Calculated properties

r2SCAN+rVV10 gives hexagonal LiNp3Sb5 in P6_3/mcm, hexagonal a volume of 25.3 Å³/atom.
In the lab, unstrained PdTe (P63/mmc) shows a volume of 21.17 Å³/atom (diffraction). optB88-vdW predicts that NiAs-type palladium monotelluride (uniaxially strained by -1.2% along [0001]) has a volume of 22.7 Å³/atom.
In the lab, unstrained LiC (Immm) shows a volume of 11.99 Å³/atom (diffraction). PET-OMAD-S+D3(BJ) (machine-learned potential) gives orthorhombic LiC in Immm, orthorhombic ((001) biaxial strain, ε = +1.6%) a volume of 11.2 Å³/atom.
In the lab, MnO2 (P42/mnm) shows a volume of 9.24 Å³/atom (diffraction). r2SCANh gives β-MnO2 in P42/mnm a volume of 9.1 Å³/atom.